Computed values

Within r2SCAN, SrMgPd4Sb2 (R-3m) is found to have an elastic stiffness constant C11 of 146 GPa, an elastic stiffness constant C12 of 88.9 GPa, an elastic stiffness constant C13 of 51.5 GPa, an elastic stiffness constant C33 of 80.7 GPa, an elastic stiffness constant C44 of 23.2 GPa and an elastic stiffness constant C14 of -6.0 GPa.

Within r2SCAN, α-Zn2V2O7 (C2/c) (+2.25% shear strain between [010] and [100]) (remark: without LO-TO splitting) is found to have a maximum zone-center phonon frequency (no LO-TO splitting) of 980 1/cm.

Within r2SCAN+U+rVV10, KCrVBr6 (P-31c) is found to have a formation energy from the elements of -1.26 eV per atom.

Within r2SCAN+rVV10, rock salt CaPo is found to have an electron effective mass of 0.36 mₑ.

B2 FeSi ((001) in-plane biaxial strain of +1%) was studied in r2SCAN (remark: without LO-TO splitting), where its maximum zone-center phonon frequency (no LO-TO splitting) equals 326 1/cm. When unstrained FeSi (cubic, P213) is measured, the highest zone-centre phonon is 466 cm⁻¹ (single crystal, 20 K, infrared reflectivity with Kramers-Kronig analysis).

Within HISS, Te replacing S in GeS2 (I-42d) (1 out of 32) is found to have a computed widest band gap in the vicinity of the Fermi level of 3.425 eV and a computed energy gap between occupied and unoccupied states of 3.425 eV. When undoped GeS2 (phase not stated) is measured, the band gap is 3.4 eV.

Within r2SCAN, ThAl3 (P63/mmc) is found to have a number of 6d electrons per thorium atom in filled states of 3.2, an occupied Th 6d band centre relative to E_F of -2.53 eV, a number of 5f electrons per thorium atom in filled states of 0.4, an occupied Th 5f band centre relative to E_F of -1.32 eV, a number of 3p electrons per aluminum atom in filled states of 2.0 and an occupied Al 3p band centre relative to E_F of -3.30 eV.

Within r2SCAN, Ru5InSi4 (P4/mmm) is found to have a V/N of 13.2 A^3/atom.

Bi2Cu2O2TeSe (P4mm) was studied in r2SCAN, where its B/G equals 2.77, its P-wave velocity V_P equals 3.66 km/s, its sound velocity v_T (shear mode) equals 1.81 km/s, its average acoustic velocity equals 2.03 km/s, its characteristic Debye temperature Θ equals 228 K and its lower limit of lattice thermal conductivity equals 0.58 W m-1 K-1.

cubic Hf3N4 (I-43d) (+3% uniaxial strain parallel to [110]) was studied in HISS, where its lowest q = 0 optical phonon frequency ν_opt (minus sign if imaginary) equals 89.44 1/cm.

half-Heusler LiMgN was studied in PET-OMAD-S (machine-learned potential), where its compression modulus equals 103 GPa.

Ni3GaAs3 (Pmn21) was studied in r2SCAN+rVV10, where its formation energy from the elements equals -0.31 eV per atom.

Within r2SCAN, Ba5Si2N6 (P212121) is found to have a number of 5p electrons per barium atom in filled states of 5.9, a barycentre of the filled part of the Ba 5p band referenced to the valence band edge E_v of -12.36 eV, a number of 3p electrons per silicon atom in filled states of 1.2, a barycentre of the filled part of the Si 3p band referenced to the valence band edge E_v of -3.52 eV, a number of 2p electrons per nitrogen atom in filled states of 4.6 and a barycentre of the filled part of the N 2p band referenced to the valence band edge E_v of -1.71 eV.

Within r2SCAN, Li4RuSiO6 (C2) is found to have a hole eff. mass (a direction) of 3.4 mₑ, a hole effective mass along [010] of 3.6 mₑ and a hole effective mass perpendicular to the ab plane of 6.7 mₑ.

Mn(SO4)2·2H2O (P-1) was studied in r2SCAN+U+rVV10, where its Curie–Weiss temperature equals 8.3 K.

Within r2SCAN, YAlF6 (R-3) is found to have a mass per unit volume of 3.26 g/cc, an E_hull (compound itself excluded from the hull) of 42 meV per atom and an E_coh of 5.76 eV per atom.

Within r2SCAN, Y5In2Si (Pbam) is found to have an elastic stiffness constant C44 of 49.5 GPa, an elastic stiffness constant C55 of 54.8 GPa and an elastic stiffness constant C66 of 27.4 GPa.

Within r2SCAN+rVV10, BaAl2S4 (P4/nbm) (at 600 kelvin) is found to have a median group velocity of heat-carrying phonons along the direction of lowest thermal conductivity of 1.7 km/s and a median phonon scattering time for heat-carrying modes in the direction of poorest heat conduction of 7.4 ps.

Within r2SCAN, TiCo5 (F-43m) (+2.25% biaxial strain in the (001) plane, other dimensions held) (remark: doubtful) is found to have a net magnetic moment μ of 1.29 μ_B/atom.

Sc2CuRh3Si4 (C222) was studied in r2SCAN, where its computed energy gap equals 0.00 eV.

Within r2SCAN, ScZnGa (P63/mmc) is found to have a Drude plasma frequency of 4.27 eV, a r.m.s. Fermi speed of 4.25 ×10⁵ m/s, a resistivity–mean free path product (ρλ) of 13.4 ×10⁻¹⁶ Ω m², an ω_p,min of 3.81 eV, a highest plasma frequency ω_p in any direction of 4.49 eV and a ρλ product along the best axis of 12.8 ×10⁻¹⁶ Ω m².

Ge/In0.625Al0.375P on Ge(110) was studied in HSE06 + SOC (remark: this method failed a lab check: barrier for electrons), where its E_c(second layer) - E_c(first layer) equals 0.200 eV.

Pt6In5B2 (P-62m) was studied in r2SCAN, where its elastic stiffness constant C11 equals 219 GPa, its elastic stiffness constant C12 equals 102 GPa, its elastic stiffness constant C13 equals 94.7 GPa, its elastic stiffness constant C33 equals 320 GPa and its elastic stiffness constant C44 equals 43.1 GPa.

Within r2SCAN + SOC, electron transport in HgAu2F8 (P4/mcc) is found to have a peak thermoelectric power factor per relaxation time at 600 K of 14 ×10¹⁰ W/(m K² s) and a peak thermoelectric power factor per relaxation time at 900 K of 20 ×10¹⁰ W/(m K² s).

Within PBEsol, Lu2S3 (R-3) is found to have a lowest q = 0 optical phonon frequency ν_opt (minus sign if imaginary) of 68.60 1/cm, an average high-frequency dielectric constant of 6.359, a directionally averaged long-wavelength refractive index of 2.522 and a signed birefringence (n_ε − n_ω) of -0.143.

Er2ZrS5 (Pnma) was studied in r2SCAN, where its compression modulus equals 93 GPa.

Within r2SCAN+rVV10, P-3m1 TiSe2(0001) on R-3m LaSb5O12(10-11) (remark: this method failed a lab check: work of separation) is found to have a work of separation of 0.17 J/m^2.

Within r2SCAN, the (1 1 1) half-Heusler TiCoAs surface (terminated by As over Co, from the bulk band edges) is found to have a surface electron affinity (EA) of 4.10 eV.

Within PBEsol, HgHfPd (P4/nmm) is found to have a lattice constant a of 3.375 Å, a c lattice constant of 9.849 Å, a mass per unit volume of 14.37 g/cc and a mean distance to the closest neighbouring atom of 2.815 Å.

Sr replacing K (site 1 of 2) in RbK2BiI6 (R3) (1 out of 8) was studied in PBEsol, where its net μ_spin per cell equals 1 Bohr magnetons and its highest spin magnetic moment among all atomic sites equals 0.142 Bohr magnetons.

Within r2SCAN, the (0 0 1) CaZn surface (Cmcm) (terminated by CaZn over CaZn) is found to have a work function φ of 2.99 eV.

R-3m PtCoO2(01-12) on a F-43m ZnS(110) substrate, coincidence cell 3 was studied in r2SCAN+rVV10 (remark: this method failed a lab check: work of separation), where its work of separation equals 0.721 J/m^2.